Calculated properties

Compound, Space group, System, expt., Method, Remark, Result
TaNi12Sn3, P4/mmm, -, -, DFT (r2SCAN), -, unscreened free-carrier plasma energy ħω_p 2.06 eV; minimum unscreened ħω_p over polarizations 1.33 eV; lowest plasmon frequency 16.73 eV; −ε1/ε2 at 633 nm 0.45; solar-weighted absorptance of an optically thick sample 37 %; fraction of daylight transmitted by a 10-nm-thick film 23 %
CrP2F, Cmcm, -, -, DFT (r2SCAN), -, density 3.49 g/cm³
Si3C4, Imm2, "B at the C position (site 6 of 8), x_B = 12.5%", -, DFT (r2SCAN), -, lattice constant a 2.926 Å; lattice parameter b 3.056 Å; lattice constant c 31.59 Å; average nearest-neighbor distance at the 4-coordinate dopant site 1.940 Å; volume change per atom 2.894 %
PbSn5Cl12, C2/m, -, -, r2SCAN+rVV10, -, E_above_hull 97 meV/atom; cohesive energy Ec 3.17 eV per atom; density 3.84 g/cm³; formation energy per atom including spin-orbit coupling -1.136 eV per atom
P-42m AgIn5Se8(001) on I4/mmm Ba3In2O6(001), -, -, -, r2SCAN+rVV10, -, work of separation (WoS) 0.481 J m⁻²; minimum atom–atom distance between film and substrate 2.17 Å; potential step due to the interface dipole 0.775 eV
TaCoRh2, P4/mmm, -, -, DFT (r2SCAN), -, volume-specific absorption cross-section σ_abs/V of a small sphere in H₂O (400–700 nm) 6.6 μm²/μm³; volume-specific absorption cross-section σ_abs/V of a small sphere in H₂O (700–1350 nm) 2.8 μm²/μm³
AgCoO2 (silver cobalt oxide), P63/mmc, "C at the O position, defect at 4f (1/3, 2/3, 0.16), optimal synthesis conditions for its formation", -, r2SCAN with HSE06 band edges, further charges may be stable, ΔHf (EF = E_VBM + Eg/2) 5.85 eV
NpB6, P4/mmm, -, -, PET-OMat-S (machine-learned potential), -, mean atomic volume 10 Å³ per atom
YSc4Cu5, P4/mmm, -, -, DFT (r2SCAN), -, mean Y Bader volume 16.4 Å3; mean Sc Bader volume 11.7 Å3; mean Cu Bader volume 22.7 Å3
SrGa2Te4, I422, -, SrGa2Te4 (Cccm): volume 32.54 Å³/atom (diffraction), r2SCAN+rVV10, -, mean atomic volume 33 Å³ per atom
LiB6C, Amm2, -, -, DFT (r2SCAN), -, E_above_hull 0.0 meV/atom; cohesive energy Ec 6.07 eV per atom; density 2.34 g/cm³
Na5AuO3, C2/m, -, -, DFT (r2SCAN), -, NN Au–O separation 2.01 Å; NN Na–O separation 2.29 Å
Ca2Fe2O7, Imma, -, -, r2SCAN+U, -, mean atoms-in-molecules (AIM) charge on Ca 1.61 e; mean atoms-in-molecules (AIM) charge on Fe 2.02 e; mean atoms-in-molecules (AIM) charge on O -1.04 e
Ag8In4Ga, Pmm2, -, -, DFT (r2SCAN), -, unscreened free-carrier plasma energy ħω_p 6.21 eV; minimum unscreened ħω_p over polarizations 5.01 eV; lowest plasmon frequency 9.70 eV; −ε1/ε2 at 633 nm 1.7; solar-weighted absorptance of an optically thick sample 17 %; fraction of daylight transmitted by a 10-nm-thick film 26 %
CaZnSi3O8, P-1, -, -, hybrid DFT (HSE06), -, computed minimum vertical gap between the valence and conduction bands 6.03 eV; density 3.08 g/cm³; ΔE vs. competing phases 4 meV/atom
(NH4)4P2O7, C2/c, -, -, r2SCAN+rVV10, -, splitting of the top two valence bands 0.00 eV
Ce2Mg17Ru4, I-42m, -, -, DFT (r2SCAN), -, Vzz(Ru) 15.7 ×10²¹ V/m²; quadrupole asymmetry parameter for ruthenium 0.08; size of the Ru NMR quadrupolar coupling CQ 175 MHz; highest-frequency Ru NQR line 52.4 MHz
RbLiMgPo2, I-4m2, -, -, r2SCAN+rVV10, -, Vzz(Rb) -0.128 ×10²¹ V/m²; quadrupole asymmetry parameter for rubidium 0.00; size of the Rb NMR quadrupolar coupling CQ 0.412 MHz; highest-frequency Rb NQR line 0.206 MHz; Vzz(Li) -0.012 ×10²¹ V/m²; quadrupole asymmetry parameter for lithium 0.00
V4C3, Cmmm, -, -, DFT-PBEsol, -, lowest ω_opt(Γ) (< 0 if imaginary) 231.4 cm^-1; EPC constant λ 0.437; 300 K electron mean free path 4.634 nm
KZnScCl6, P-31c, -, -, r2SCAN+rVV10, -, n-type DOS effective mass 4.0 m_e; effective conduction band density of states (300 K) 2e+20 per cm³; energy separation to the next conduction band 0.00 eV; hole effective mass mh* 6.2 m_e; density of states effective mass of holes 12 m_e; hole effective density of states (Nv) at 300 K 1e+21 per cm³
CaZnPb, P63/mmc, -, -, hybrid DFT (HSE06), -, computed band gap with SOC 0.00 eV
CoCr2TiO6, R3, -, -, r2SCAN+U shifted to the HSE06 gap, -, static index of refraction (electronic only) 2.29; high-frequency dielectric constant 5.23; index of refraction n for 589 nm light 2.38; long-wavelength Δn 0.046; birefringence at a wavelength of 589 nm 0.048; Abbe number Vd 18
Ba2Al7Sn, P-4m2, -, -, DFT (r2SCAN), -, ρph(300 K) in the ab plane 13.78 μΩ·cm; c-axis electron-phonon resistivity at 300 K 117.7 μΩ·cm; EPC constant λ 0.343; 300 K electron mean free path 11.55 nm
non-crystalline As–Te (11 at.% As and 89 at.% Te), -, -, -, r2SCAN+rVV10, a learned potential made the glass, density 5.69 g/cm³